First-principles data

When scheelite-type barium molybdate(VI) is calculated with DFT (PBEsol), the cell length a is 5.576 Å, the lattice constant c is 12.61 Å, the D_calc is 5.036 g cm⁻³, the average nearest-neighbor distance is 1.932 Å and the average nearest-neighbor distance around Ba (CN = 8) is 2.734 Å. Experiment gives BaMoO4 (I41/a) a = 5.585, c = 12.829 Å (powder XRD) and a density of 4.975 g/cm³ (scheelite).
When U(BO3)2 in P-3m1 is calculated with r2SCAN+rVV10, the D_calc is 4.75 g cm⁻³, the decomposition energy (negative if stable) is 157 meV atom⁻¹ and the cohesive energy is 6.70 eV per atom. As measured, U(BO3)2 (C2/c) has a density of 5.1 g/cm³ (calculated from X-ray cell, X-ray diffraction).
We ran DFT (PBEsol) on CaAl2Si2-type BaCd2As2 in P-3m1, no. 164 and found that its V/N is 26.7 A^3/atom.
When Sc2Te3 in Fddd is calculated with r2SCAN+rVV10, the magnetization M is 0.00 Bohr magnetons per atom.
When trigonal Ba2 Ni3 in P-3m1, no. 164 is calculated with DFT (r2SCAN), the D_calc is 5.38 g cm⁻³, the cohesive energy is 3.62 eV per atom and the electronic DOS g(EF) is 0.74 per eV per atom.
When wurtzite indium(III) nitride in P63mc, no. 186 (at a pressure of 1.5 GPa) is calculated with PET-OMAD-S (machine-learned potential), the V/N is 15.4 A^3/atom. In experiments on InN (P63mc) at ambient pressure, the volume is 15.39 Å³/atom (diffraction).
We ran r2SCAN+rVV10 on orthorhombic Au1 I1 Te2 in Pmma, no. 51 and found that its D_calc is 7.76 g cm⁻³, its cohesive energy is 2.69 eV per atom and its electronic DOS g(EF) is 0.082 per eV per atom.
When tetragonal Ca1 Cd1 Cl2 F2 in P4mm, no. 99 is calculated with DFT (r2SCAN), the magnetization M is 0.00 Bohr magnetons per atom.
We ran DFT (r2SCAN) on cubic In3 O8 P2 in I-43d, no. 220 and found that its D_calc is 5.10 g cm⁻³, its decomposition energy (negative if stable) is -6 meV atom⁻¹ and its cohesive energy is 4.91 eV per atom. When In3 O8 P2 (cubic) is measured, the density is 5.12 g/cm³ (calculated from X-ray cell).
We ran r2SCAN+rVV10 on KErTe2 in R-3m and found that its formation enthalpy is -1.63 eV per atom.
We ran DFT (r2SCAN) on tetragonal H2 Mg7 O8 in I4/mmm, no. 139 and found that its bulk elastic modulus is 139 GPa.
We ran DFT (r2SCAN) on orthorhombic B2 C1 Mo3 in Cmmm, no. 65 and found that its shear modulus G is 180.5 GPa and its Young modulus is 458 GPa.
We ran DFT (PBEsol) on trigonal ordered Sc0.5Ga0.5N in P3m1, no. 156 (at a pressure of 15 GPa) and found that its volumetric strain is -8.443 %.
When hexagonal Laves phase FeBe2 is calculated with DFT (r2SCAN), the shear modulus G is 157 GPa and the Young modulus is 351 GPa.
When hexagonal BaZrSe3 in P63/mmc is calculated with r2SCAN+rVV10, the D_calc is 5.45 g cm⁻³, the decomposition energy (negative if stable) is 76 meV atom⁻¹, the cohesive energy is 5.15 eV per atom and the electronic DOS g(EF) is 0.04 per eV per atom.
We ran DFT (r2SCAN) on cubic Hg1 Na1 Sb1 in F-43m, no. 216 and found that its V/N is 27.9 A^3/atom.